Compound & Symmetry & System & Functional & Remark & Result & measured \\
\hline
MgCl2 & P-31m & - & r2SCAN & - & crystallographic density D$_x$ 2.48 g cm⁻³; energy relative to competing phases 41 meV per atom; atomization energy per atom 3.56 eV/atom & MgCl2 (R-3m): density 2.3 g/cm³ (298 K), cohesive energy 247.4 kcal/mol (298 K) \\
cubic copper (Cu) & Fm-3m & - & PBE & - & volume 12 Å³/atom & volume 11.58 Å³/atom (diffraction) \\
vacancy-ordered double perovskite Cs2SnCl6 & Fm-3m & - & PBEsol & - & conduction-band effective mass 0.55 m₀ & - \\
trigonal GaHSiSr & P3m1 & biaxially strained by -1% in the (0001) plane & PBE0@PBE & - & calculated direct band gap 2.422 eV & - \\
tetragonal Al$_5$MoTi$_2$ & P4/mmm & - & r2SCAN & - & volume 15 Å³/atom & - \\
tetragonal BiBrO$_2$Sr & P4/mmm & - & r²SCAN+rVV10 & - & magnetic moment 0.0 μ_B/atom & - \\
orthorhombic antimony trifluoride (SbF$_3$) & Ama2 & - & r²SCAN+rVV10 & - & maximum zone-center phonon frequency without the nonanalytic correction 573 1/cm; position of the strongest Raman peak between 120 and 400 cm⁻¹ 132 1/cm; Raman scattering efficiency of the strongest peak in the 120–400 cm⁻¹ range 45.8 10⁻⁹ per cm and steradian; combined scattering efficiency of all Raman peaks from 120 to 400 cm⁻¹ (longitudinal optical phonons omitted) 138.9 10⁻⁹ per cm and steradian; peak area of the strongest Raman mode in the 120–400 cm⁻¹ region normalized to the area of the entire spectrum 8 % & - \\
rhombohedral bismuth ferrite & R3c & - & a study of an altermagnet's splitting in HSE06 (with r²SCAN+U's k-mesh correction) & from a coarse k-mesh & average altermagnetic splitting ⟨ΔE⟩ from HSE06 0.052 eV & - \\
tetragonal Ag$_2$BaNa$_2$Se$_3$ & P-4m2 & - & HSE06 & - & calculated direct band gap 1.60 eV & - \\
HfZrGe2O8 & I-4 & Bi substituting for Ge (site 2 of 2), 1 in 4 & PBE & - & substitution energy E$_{sub}$ 3.5 eV & - \\
Cs6PdAu4H18 & I-42m & - & r²SCAN+rVV10 & - & formation energy per atom -0.3 eV/atom & - \\
hexagonal B$_2$Pt$_6$Th & P6/mmm & - & r2SCAN & - & crystallographic density D$_x$ 15.67 g cm⁻³; energy relative to competing phases -101 meV per atom; atomization energy per atom 6.58 eV/atom; DOS at E$_F$ 0.21 per eV per atom & - \\
cubic CoMgRuSb & F-43m & - & r2SCAN & - & magnetic moment 0.0 μ_B/atom & - \\
tetragonal ordered In$_{0.25}$Ga$_{0.75}$Sb & P-4m2 & - & PET-OMAD-S (machine-learned potential) & - & elastic constant C$_{44}$ 31.04 GPa; ν$_{VRH}$ 0.281; estimated Vickers hardness (empirical correlation) 3.553 GPa; longitudinal acoustic velocity (polycrystalline average) 3.712 km/s; aggregate shear-wave velocity V$_S$ 2.047 km/s; elastic Debye temperature θ$_D$ 218.6 K & - \\
BaCaGe & P4/nmm & temperature: 300 & scattering in proportion to the density of states in r²SCAN with spin-orbit coupling & - & undoped Seebeck coefficient at 300 K (scattering rate proportional to the DOS) -264 uV/K & - \\
Cs2Pb2ClF5 & Imm2 & - & r²SCAN+rVV10 & - & magnetic moment 0.0 μ_B/atom & - \\
La2AcAu3Sb4 & I-42d & - & r²SCAN+rVV10 & - & formation energy per atom -1.1 eV/atom & - \\
half-Heusler PdSnTi & - & - & r2SCAN & - & crystallographic density D$_x$ 7.72 g cm⁻³; energy relative to competing phases -104 meV per atom; atomization energy per atom 4.65 eV/atom & - \\
monoclinic B$_2$C$_3$Th$_3$ & P2/m & - & PBEsol & - & crystallographic density D$_x$ 10.13 g cm⁻³; DOS at E$_F$ 0.33 per eV per atom & density 9.94 g/cm³ (from unit cell) \\
cubic GaLi$_2$Rh & F-43m & - & LDA & - & volume 13 Å³/atom & volume 13.72 Å³/atom (diffraction) \\
trigonal Ge$_2$HI & P3m1 & - & r²SCAN+rVV10, averaged at 300 K & - & average effective mass of holes 0.77 m₀ & - \\
triclinic C$_3$H$_3$N$_3$Cl$_4$ & P1 & - & r²SCAN+D4 & - & formation energy per atom 0.1 eV/atom & - \\
Mg2HfRu2 & I4/mmm & - & r²SCAN, from the optical spectrum & - & ω$_p$,intra 4.33 eV & - \\
rhombohedral STeW & R3m & atomically thin sheet, 1 monolayer & MACE-MPA-0+D3(BJ) (machine-learned potential) & - & cleaving energy 0.8 J m-2 & - \\
rutile tungsten dioxide & - & - & r2SCAN & - & volume 11 Å³/atom & WO2 (P21/c): volume 11.09 Å³/atom (diffraction) \\
tetragonal PbSr & P4/mmm & - & PBE & doubtful: the cell and its end members may not have kept one structure & ΔH$_{mix}$ from the Fm-3m end members Sr and Pb -510.4 meV per atom & - \\
trigonal Al$_2$AsGaP$_2$ & P3m1 & biaxially strained by +1% in the (0001) plane & PET-MAD-S 1.6 (machine-learned potential) & - & strain-induced change in total energy 2.222 meV per atom; ⟨σ$_∥$⟩ (tension positive) 1.653 GPa & - \\
monoclinic thallium chromate (Tl$_2$CrO$_4$) & C2/m & - & PBE & - & crystallographic density D$_x$ 6.28 g cm⁻³; energy relative to competing phases -111 meV per atom; atomization energy per atom 4.43 eV/atom & Tl2CrO4 (Pnma): density 6.94 g/cm³ \\
VZrTiN3 & I4mm & - & RPBE & - & N(E) within ~0.2 eV of E$_F$ 0.547 states/eV per atom & - \\
RbInTe2 & I4/mcm & - & r²SCAN+rVV10 & without LO-TO splitting & highest optical phonon frequency at Γ 188 1/cm & - \\
tetragonal Se$_4$SnZr & I-4 & - & PBEsol & - & VRH shear modulus G 6.35 GPa; polycrystalline Young's modulus (Hill) 16.49 GPa; elastic constant C$_{11}$ 18.08 GPa; elastic constant C$_{12}$ 7.09 GPa; elastic constant C$_{13}$ 14.42 GPa & - \\
CaLuPd & P-62m & - & PBE & - & crystallographic density D$_x$ 6.91 g cm⁻³; energy relative to competing phases 69 meV per atom; atomization energy per atom 3.81 eV/atom; DOS at E$_F$ 1.07 per eV per atom & - \\